Computed values

r²SCAN run on CaAu4ZnGa2 (space group R-3m, #166) finished: hull distance = 74 meV per atom, cohesive energy of the solid = 3.26 eV/atom, electronic density of states at the Fermi level N(EF) = 0.29 per eV per atom, band value of the electronic specific heat coefficient = 5.44 mJ/(mol K²), ρ = 11.31 g/cm3, heat of formation with spin-orbit effects included = -0.402 eV/atom
PBEsol+DMFT run on TiFe6Ge6 (space group Immm) finished: Sommerfeld constant = 230.2 mJ/(mol K²)
PBEsol+DMFT run on Mo2Co3Pt2Ni (space group I-4m2, #119) finished: Sommerfeld constant = 18.480 mJ/(mol K²)
r2SCAN, harmonic, at constant volume run on Ag4Cd2Al3 (space group R3m, #160) finished: harmonic heat capacity CV at 298 K (r2SCAN) = 215.1 J/(mol K)
PBEsol+DMFT run on Ta6Nb(100) surface (space group C2/m, #12), film 5.1 angstroms in thickness finished: Sommerfeld constant = 17.899 mJ/(mol K²)
r²SCAN run on La3Al2 (space group Immm, #71) finished: hull distance = 10 meV per atom, cohesive energy of the solid = 4.17 eV/atom, electronic density of states at the Fermi level N(EF) = 0.62 per eV per atom, band value of the electronic specific heat coefficient = 7.35 mJ/(mol K²), ρ = 5.34 g/cm3
PBEsol+DMFT run on titanium monosilicide (TiSi) (space group Cmmm, #65) finished: Sommerfeld constant = 2.630 mJ/(mol K²)
r²SCAN run on FePd3 (space group I4/mmm) finished: hull distance = 0.0 meV per atom, cohesive energy of the solid = 4.40 eV/atom, electronic density of states at the Fermi level N(EF) = 0.54 per eV per atom, band value of the electronic specific heat coefficient = 5.04 mJ/(mol K²), ρ = 10.82 g/cm3; vs experimental value: FePd3 (Pm-3m): Sommerfeld coefficient = 32.68 mJ/(mol K²) (atomically ordered alloy)
PBEsol+DMFT run on V5Pb (space group Cmmm, #65) finished: Sommerfeld constant = 20.412 mJ/(mol K²)
r²SCAN run on Y4Co3Zn (space group Pmm2, #25) finished: hull distance = 66 meV per atom, cohesive energy of the solid = 4.14 eV/atom, electronic density of states at the Fermi level N(EF) = 0.56 per eV per atom, band value of the electronic specific heat coefficient = 10.64 mJ/(mol K²), ρ = 5.73 g/cm3
r²SCAN run on HfTi2ZnN (space group P4/mmm, #123) finished: hull distance = 67 meV per atom, cohesive energy of the solid = 5.33 eV/atom, electronic density of states at the Fermi level N(EF) = 0.52 per eV per atom, band value of the electronic specific heat coefficient = 6.20 mJ/(mol K²), ρ = 7.99 g/cm3, heat of formation with spin-orbit effects included = -0.929 eV/atom
r²SCAN run on Sr3Nb2O7 (space group I4/mmm, #139) finished: hull distance = 12 meV per atom, cohesive energy of the solid = 6.25 eV/atom, electronic density of states at the Fermi level N(EF) = 0.21 per eV per atom, band value of the electronic specific heat coefficient = 6.0 mJ/(mol K²), ρ = 5.55 g/cm3
PBEsol+DMFT at 600 K with a fixed double counting, paramagnetic run on YNi4B (space group P6/mmm) finished: Eg (DMFT, paramagnetic) = 0.0 eV, DMFT mass renormalization = 1.31, DMFT electronic specific heat coefficient per formula unit = 6.2 mJ/(mol K²), largest equal-time local moment along one axis in DMFT = 1.03 μ_B, largest long-time local moment (z component, paramagnetic DMFT) = 0.09 μ_B; vs experimental value: band gap = 0 eV (a metal, no gap), Sommerfeld coefficient = 14.1 mJ/(mol K²) (at a low temperature, from the heat capacity)
r²SCAN run on FeB-type hafnium monosilicide (HfSi) finished: specific heat capacity at 300 K = 0.217 J g⁻¹ K⁻¹, electronic part of the specific heat = 0.4 J/(mol K)
r²SCAN run on antiperovskite Ce3InC finished: hull distance = 0.0 meV per atom, cohesive energy of the solid = 4.86 eV/atom, electronic density of states at the Fermi level N(EF) = 0.96 per eV per atom, band value of the electronic specific heat coefficient = 11.30 mJ/(mol K²), ρ = 7.08 g/cm3
r2SCAN+rVV10 run on amorphous As30Ge11Si11Te48 (remark: a learned potential made the glass) finished: S_vib(300 K) = 5.10 k_B per atom, phonon zero-point energy = 26.4 meV per atom
PBEsol+DMFT run on W2CoPt2Ni (space group P4mm), on the lattice of Fe2CoPt2Ni finished: Sommerfeld constant = 54.870 mJ/(mol K²)
r²SCAN run on MgRuP (space group P4/nmm, #129) finished: hull distance = 51 meV per atom, cohesive energy of the solid = 4.44 eV/atom, electronic density of states at the Fermi level N(EF) = 0.52 per eV per atom, band value of the electronic specific heat coefficient = 3.63 mJ/(mol K²), ρ = 5.55 g/cm3
r²SCAN run on LaRh3Bi (space group Imma, #74) finished: hull distance = 111 meV per atom, cohesive energy of the solid = 4.94 eV/atom, electronic density of states at the Fermi level N(EF) = 0.44 per eV per atom, band value of the electronic specific heat coefficient = 5.20 mJ/(mol K²), ρ = 10.88 g/cm3, heat of formation with spin-orbit effects included = -0.406 eV/atom
r²SCAN run on MgPd4Pt (space group Cmmm, #65) finished: hull distance = 3 meV per atom, cohesive energy of the solid = 4.33 eV/atom, electronic density of states at the Fermi level N(EF) = 1.06 per eV per atom, band value of the electronic specific heat coefficient = 15.00 mJ/(mol K²), ρ = 11.86 g/cm3, heat of formation with spin-orbit effects included = -0.359 eV/atom
r2SCAN+rVV10 run on Zr5Bi4 (space group I4/m, #87) finished: hull distance = 89 meV per atom, cohesive energy of the solid = 4.87 eV/atom, electronic density of states at the Fermi level N(EF) = 0.77 per eV per atom, band value of the electronic specific heat coefficient = 16.38 mJ/(mol K²), ρ = 8.84 g/cm3, heat of formation with spin-orbit effects included = -0.389 eV/atom
r²SCAN run on NiRh6Pt (space group P4/mmm) finished: hull distance = 45 meV per atom, cohesive energy of the solid = 5.36 eV/atom, electronic density of states at the Fermi level N(EF) = 1.18 per eV per atom, band value of the electronic specific heat coefficient = 22.16 mJ/(mol K²), ρ = 13.23 g/cm3, heat of formation with spin-orbit effects included = 0.008 eV/atom
GGA-PBEsol run on MgBe3O4 (space group Cm, #8) finished: average ε∞ = 3.125, average linear CTE at 300 K = 5.708 ×10⁻⁶ K⁻¹, Grüneisen parameter at 300 K = 1.001, Cp (300 K) = 120.24 J/(mol K), entropy S at T = 298.15 K = 80.16 J/(mol K), mean long-wavelength refractive index = 1.768
r²SCAN run on La7Pt5 (space group C2/m, #12) finished: hull distance = 20 meV per atom, cohesive energy of the solid = 5.74 eV/atom, electronic density of states at the Fermi level N(EF) = 0.75 per eV per atom, band value of the electronic specific heat coefficient = 21.1 mJ/(mol K²), ρ = 9.07 g/cm3, heat of formation with spin-orbit effects included = -1.049 eV/atom